DFT results

| crystal | symmetry | case | measured | method | remark | result |
|---|---|---|---|---|---|---|
| Sc8Ta | I4/mmm | (001) surface, 4.5 Å film | - | HSE | - | density of states within about 0.2 eV of the Fermi level 1.035 states/eV per atom |
| ZrRb₄S₄ | P4₂/nmc, no. 137 | - | - | r²SCAN+rVV10 | - | quadrupole coupling size (Zr) 0.045 MHz; highest NQR line (Zr) 0.014 MHz; field gradient Vzz (S) 0.97 ×10²¹ V/m²; field gradient's asymmetry (S) 0.08; quadrupole coupling size (S) 1.62 MHz; highest NQR line (S) 0.811 MHz |
| SrV0.5Ge0.5O3 | Pm-3m | random alloy | - | r²SCAN+U | - | mixing energy -12.0 meV/atom; interaction parameter -0.241 eV per shared site; net spin moment 0.10 μB/atom; density 5.82 g/cm³; volume above Vegard's law 0.8 % |
| NbTeSe | Cm | - | - | vdW-DF3-opt2 | doubtful: it includes the strain energy of another functional's geometry | energy of mixing from NbSe2 and NbTe2 in the R3m structure 8.948 meV/atom |
| In₂Ag₉Ba | R3̄m, no. 166 | - | - | r²SCAN | - | quadrupole coupling size (In) 56.8 MHz; highest NQR line (In) 9.46 MHz |
| MgN₂O₆ | Pa3̄, no. 205 | electrons | - | r²SCAN + SOC | The electrons are so heavy that they may hop rather than move in bands, which the calculation assumes | Seebeck coefficient at 900 K (doping 1e+18 per cm³) -901 μV/K; Seebeck coefficient at 900 K (doping 1e+19 per cm³) -702 μV/K; Seebeck coefficient at 900 K (doping 1e+20 per cm³) -504 μV/K; Seebeck coefficient at 900 K (doping 1e+21 per cm³) -304 μV/K |
| CoNiS₄ | P2₁/c, no. 14 | - | - | r²SCAN | - | nearest neighbours (S–S) 2.08 Å; nearest neighbours (Co–S) 2.29 Å; nearest neighbours (Ni–S) 2.39 Å |
| Y4AgAl3 | P4/mmm | - | - | r²SCAN | - | bulk modulus 67 GPa |
| ZrTiMn2 | P4/mmm | - | - | r²SCAN | - | log moment slope with log volume 1.03; hydrostatic bulk modulus 74.8 GPa |
| TiLa₃O₄Cl₅ | Pnma, no. 62 | -3% biaxial strain in (100), no Poisson relaxation | - | PET-OMat-S (machine-learned potential) | - | energy relative to the unstrained cell 19.99 meV/atom; mean in-plane stress, positive in tension -5.909 GPa |
| C₁₆H₁₃BrOS | Cc, no. 9 | - | - | r²SCAN+rVV10 | - | electron mass (along c) 3.7 m_e; electron mass (along b) 4.2 m_e |
| PtNi₈Co₂ | C2/m, no. 12 | - | - | r²SCAN | - | magnetisation 0.95 T; spin polarisation at Fermi level -73 % |
| Ni₃La₃Ge₂ | Cmcm, no. 63 | - | - | r²SCAN | - | mean Bader charge (La) 1.40 e; mean Bader charge (Ni) -0.74 e; mean Bader charge (Ge) -1.00 e |
| B2 YZn | Pm-3m | - | C11 = 94 GPa, C12 = 46.5 GPa (single crystal, single-crystal measurement), C44 = 47.3 GPa (single crystal, single-crystal measurement) | r²SCAN | - | elastic constant (C11) 99.6 GPa; elastic constant (C12) 48.7 GPa; elastic constant (C44) 48.9 GPa |
| Ca3Mg2Sn4 | C2/m | - | - | r²SCAN | - | elastic constant (C46) -0.3 GPa |
| SrMgO2 | Pnma | - | - | r²SCAN | - | density 4.52 g/cm³; energy above competing phases 87 meV/atom; cohesive energy 5.18 eV/atom |
| Ga₈Ag₄Sr | I4/mmm, no. 139 | - | - | r²SCAN | - | bulk modulus 69 GPa |
| K₄B₁₀O₁₉H₄ | C2/c, no. 15 | native K interstitial | - | r²SCAN with HSE06 band edges | - | unpaired electrons (charge +1) 0.00; unpaired electrons (charge 0) 1 |
| Pt₅V₄Ge₅ | I4̄, no. 82 | - | - | r²SCAN | - | volume 17.7 Å³/atom |
| Ga2GeO5 | Cmcm | Si on Ga's site | - | HSE | - | transition level above valence band (+1/0) 4.53 eV; transition level below conduction band (+1/0) 0.02 eV |
| Cs2ZnFe(CN)6 | Fm-3m | - | - | r²SCAN | - | computed band gap 4.63 eV |
| BeO | P63/m | at 300 K | - | r²SCAN | - | frequency below which heat is carried in 100 nm grains (50%) 243 cm-1; frequency below which heat is carried in 100 nm grains (90%) 522 cm-1 |
| Ga₃PdSc₄ | P4/mmm, no. 123 | - | - | r²SCAN | - | field gradient Vzz (Pd) -2.02 ×10²¹ V/m²; field gradient's asymmetry (Pd) 0.00; quadrupole coupling size (Pd) 32.3 MHz; highest NQR line (Pd) 9.68 MHz |
| AlZrBr7 | Pc | - | - | r²SCAN+rVV10 | - | field gradient Vzz (Al) -1.74 ×10²¹ V/m²; field gradient's asymmetry (Al) 0.52; quadrupole coupling size (Al) 6.18 MHz; highest NQR line (Al) 1.77 MHz; field gradient Vzz (Zr) 5.00 ×10²¹ V/m²; field gradient's asymmetry (Zr) 0.53 |